Computed values

r²SCAN gives InY3N(211) (Pm-3m, #221) an E_surf of 1.4 J m⁻².
r²SCAN gives K2ZnGe2O6 (C2221) a refractive index na (E ∥ a) of 1.655, a nb of 1.685 and a refractive index for polarisation parallel to the c-axis of 1.686.
r²SCAN predicts that Ga2GeO4 (Ama2, #40) has a most intense Raman peak of 132 cm-1, an area percentage of the strongest Raman peak of 20, a scattering efficiency of the strongest Raman line of 120 ×10⁻⁹ per cm per sr, a Raman scattering efficiency integrated over the whole spectrum of 580 ×10⁻⁹ per cm per sr and an isotropic average of the electronic dielectric tensor of 3.55.
r²SCAN with HSE06 band edges predicts that an Al_Zn center in AlZn2AgSe4 (I-42m, #121) (in the growth that favours it most) has a charge-state +1 formation energy (EF at the VB maximum) of -0.85 eV and a charge-state 0 formation energy (EF at the VB maximum) of 1.34 eV.
r²SCAN gives Ni2CsS3 (P-3m1, #164) an E_hull of 17 meV per atom, an atomisation energy per atom of 3.91 eV per atom and a density ρ of 4.17 g/cc.
GGA-PBEsol predicts that In10N2AsP5Sb2 (Pm, #6) has an average bond length from As to its 4 closest atoms of 2.595 Å and an average bond length from P to its 4 closest atoms of 2.533 Å.
r²SCAN+U predicts that HfCu2F8 (I422, #97) has a formation energy from the elements of -2.8 eV per atom.
r²SCAN predicts that Ta3NaO8 (Ibam, #72) has a root-mean-square displacement of Na along one axis at 298 K of 0.135 Å, a root-mean-square displacement of Ta along one axis at 298 K of 0.058 Å and a root-mean-square displacement of O along one axis at 298 K of 0.078 Å.
r²SCAN gives K3Y2HfS6 (C2/m) a density of states at the Fermi energy of 0.35 per eV per atom.
r²SCAN+rVV10 predicts that a film of F-43m InAs(110) on I-42d CuInTe2(110) (remark: this method missed its lab check) has a conduction-band offset (InAs minus CuInTe2) of -0.75 eV.
r²SCAN gives Zn2CdSe3 (Cc, #9) (remark: signs depend on the cell's orientation) a SHG coefficient d33 of 28.1 pm/V, a SHG coefficient d11 of -21.2 pm/V, a SHG coefficient d12 of 20.8 pm/V, a SHG coefficient d32 of -14.9 pm/V, a SHG coefficient d31 of -14.6 pm/V and a SHG coefficient d13 of 0.37 pm/V.
r²SCAN+rVV10 predicts that TaRb3Po2S2 (Fmm2, #42) has a mean atomic volume of 39 Å3/atom.
r²SCAN predicts that ZnMn2CrN (P4/mmm, #123) has a max. atomic-sphere spin moment ms of 3.15 μB.
r²SCAN gives Y2Au6Ga (P-3m1) a Fermi-level density of states g(EF) in the presence of SOC of 0.38 per eV per atom.
r²SCAN+U gives UInLiCl6 (P-31c, #163) an absolute local spin moment on U including SOC of 1.78 μB and a net spin magnetisation including spin-orbit coupling of 1.90 μB per formula unit.
r²SCAN+rVV10 predicts that Ca2Pd2Bi3 (C2/m) has a formation energy from the elements of -0.6 eV per atom.
r²SCAN+D4 predicts that FeGeO6H6 (P1, #1) has a m_spin(Fe) of 3.47 μB.
PET-MAD-S 1.6 (machine-learned potential) predicts that Li2MgSiSe4 (Pmn21, #31) has a minimum optical phonon frequency ω_min at the Γ point (imaginary modes negative) of 49.86 cm-1.
When NiLuGe2 (Immm) is measured, the volume is 16.95 Å³/atom (293 K, diffraction). r²SCAN gives NiLuGe2 (Immm, #71) a mean atomic volume of 17 Å3/atom.
vdW-DF3-opt1 predicts that Sn4NiPd (P4/mmm, #123) (at 2 GPa) has a mean atomic volume of 21 Å3/atom.
r²SCAN predicts that GaAgMgTe3 (Cm, #8) has a minimum optical phonon frequency ω_min at the Γ point (imaginary modes negative) of 31.64 cm-1, a lattice thermal conductivity (κxx + κyy + κzz)/3 at 300 K of 2.417 W/m·K and a Tr(κL)/3 at 300 K with zero isotopic mass variance of 2.440 W/m·K.
r²SCAN+rVV10 predicts that C10H16N6S (P-1, #2) has a calculated minimum direct band gap of 2.82 eV.
GGA-PBEsol gives SrBa2I6 (P-62m, #189) an elastic constant C13 of 19.65 GPa, an elastic constant C33 of 34.27 GPa, an elastic constant C44 of 15.74 GPa, a ν (Hill average) of 0.308, an aggregate compressional wave velocity VP of 2.814 km/s and a polycrystalline shear wave velocity of 1.483 km/s.
MACE-MPA-0 (machine-learned potential) predicts that SrB2SiO6 (R-3) has a bulk modulus of 133 GPa.
r²SCAN+D3(BJ) gives 1T''-vanadium ditelluride a mean atomic volume of 24 Å3/atom.
HSE predicts that rhodium tetrafluoride (RhF4) (P21/c, #14) has a calculated monolayer band gap of 1.76 eV.
TASK gives VGaLi2O4 (I-4, #82) a net spin moment of 0.2 μ_B/atom.
r²SCAN shifted to the HSE06 gap gives CsH2 (C2/m) an energy at which direct absorption first reaches 1 per micrometre of 3.59 eV, a calculated absorption edge offset above Eg of 0.07 eV, an energy at which direct absorption first reaches 10 per micrometre of 3.89 eV, an absorption coefficient at 589 nm from direct transitions of 0.00 per μm and a theoretical maximum power conversion efficiency of a 0.5 μm thick solar cell from direct absorption of 0.9 %.
r²SCAN predicts that CdCu2SiTeS3 (Cm, #8) has a stiffness matrix element C11 of 123 GPa, a stiffness matrix element C12 of 39.6 GPa, a stiffness matrix element C13 of 56.6 GPa, a stiffness matrix element C22 of 115 GPa, a stiffness matrix element C23 of 62.2 GPa and a stiffness matrix element C33 of 88.9 GPa.
HSE06+BSE gives AlScSe2O6F2 (Pm, #6) an Eb (lowest direct exciton) of 1.288 eV, an excitation energy of the lowest-lying bright excitonic state of 3.986 eV and a BSE refractive index at 589 nm of 1.895.
r²SCAN gives Al2Pt5O4(01-11) (P3m1, #156) an E_surf of 1.6 J m⁻².
r²SCAN with hybrid band edges predicts that amorphous Ti0.9Y0.1O1.95 on Si (remark: a learned potential made the glass; this method failed its lab check) has a valence-band offset (Si minus Ti0.9Y0.1O1.95) of 3.373 eV.